NS [P2₁/c] (under 3 GPa pressure) was studied in r²SCAN+D3(BJ) (remark: doubtful: a label or description may not fit the structure that was computed), where its lowest q = 0 optical phonon frequency ν_opt (minus sign if imaginary) equals 115.7 1/cm.
Mg7Ge2Bi2 [Fd-3m] was studied in hybrid DFT (HSE06), where its net magnetic moment μ equals 0.00 μB per atom.
Within DFT (r2SCAN), WGe₂ [Pnma] (remark: without LO-TO splitting) is found to have a maximum zone-center phonon frequency (no LO-TO splitting) of 282 1/cm.
Within r²SCAN+rVV10 with HSE06 band edges, a film of Pt(100) on ZnTe(100) (remark: this method failed a lab check: a barrier's change between two metals on one substrate) is found to have an n-SBH of 1.77 eV and a p-SBH of 0.268 eV.
Ag3Sn2Ge3P6 [I-43m] (at 600 K) was studied in DFT (r2SCAN), where its phonon frequency below which 50% of the heat is carried equals 34 1/cm and its phonon frequency below which 90% of the heat is carried equals 285 1/cm.
C₆H₆Br₂Cl₂CuN₄ [C2/c] was studied in r²SCAN+rVV10, where its energy above the hull (EAH) equals 232 meV per atom, its cohesive energy E_c equals 4.40 eV atom⁻¹ and its crystallographic density D_x equals 2.44 g/cm^3.
Within hybrid DFT (HSE06), AuCuO₂ [I4₁22] is found to have a size of the largest magnetic moment inside any copper atomic sphere of 0.67 Bohr magnetons and a size of the largest magnetic moment inside any gold atomic sphere of 0.46 Bohr magnetons.
SrMn3(P2O7)2 [P21/c] was studied in r²SCAN+U and HSE06, where its frequency of the strongest IR mode equals 991 1/cm, its integrated IR intensity (strongest peak) equals 1328 km/mol, its summed IR intensity ΣI_IR equals 14717 km/mol and its highest longitudinal-optic (LO) polar mode frequency equals 1230 1/cm.
Within DFT (r2SCAN), Ir-193 Moessbauer spectrometry of AlGa₂CuIr₂Ti₃ [Amm2] is found to have an iridium isomer shift referenced to metallic iridium of 1.14 mm/s.
Within DD-RSH-CAM with spin-orbit coupling, InGeTe₃ [P3̄1m] is found to have a calculated DD-RSH-CAM E_g(min. direct) − E_g(fundamental) of 0.22 eV.
Within DFT (r2SCAN), CuHfLa [P4/nmm] is found to have a bare plasma frequency ω_pl of 4.61 eV, a root mean square (RMS) electron velocity on the Fermi surface of 4.62 ×10⁵ m/s, a bulk resistivity × electron mean free path of 11.4 ×10⁻¹⁶ Ω m², a lowest plasma frequency ω_p of 2.31 eV, a plasma frequency along the direction where it is highest of 5.41 eV and a ρ × λ (best axis) of 8.50 ×10⁻¹⁶ Ω m².
MgPbSnTe3 [P3m1] (-1.5% uniaxial strain along [0001]) was studied in hybrid DFT (HSE06), where its atomic volume equals 30.8 Å3/atom.
Within DFT (r2SCAN), NpTlRb₂O₆ [I4/mmm] is found to have a principal component of the electric field gradient at the rubidium site of 1.67 ×10²¹ V/m², an EFG asymmetry parameter η at the Rb site of 0.00, an absolute value of eQV_zz/h at the rubidium nucleus of 5.41 MHz, a highest Rb NQR frequency of 2.70 MHz, a principal component of the electric field gradient at the thallium site of -75.9 ×10²¹ V/m² and an EFG asymmetry parameter η at the Tl site of 0.00.
Ni3FeSe4 [P-43m] was studied in DFT (r2SCAN), where its bulk modulus divided by modulus of rigidity equals 2.27, its longitudinal sound velocity equals 3.47 km s⁻¹, its transverse sound velocity equals 1.83 km s⁻¹, its Debye velocity equals 2.04 km s⁻¹, its Debye temperature T_D equals 226 K and its amorphous limit of the lattice thermal conductivity equals 0.55 W m⁻¹ K⁻¹.
Experimentally, unstrained C4H6AuF6N2P (Pa-3) has a volume of 11.80 Å³/atom (90 K, diffraction). Within SevenNet-l3i5+D3(BJ) (machine-learned potential), C₄H₆AuF₆N₂P [Pa3̄] (+2% axial strain in the [110] direction) is found to have an atomic volume of 12.0 Å3/atom.
Within r²SCAN+SOC, Au2SbCuIn2 [P-4m2] is found to have a density of states within about 0.2 eV of the Fermi energy of 0.313 states/eV per atom.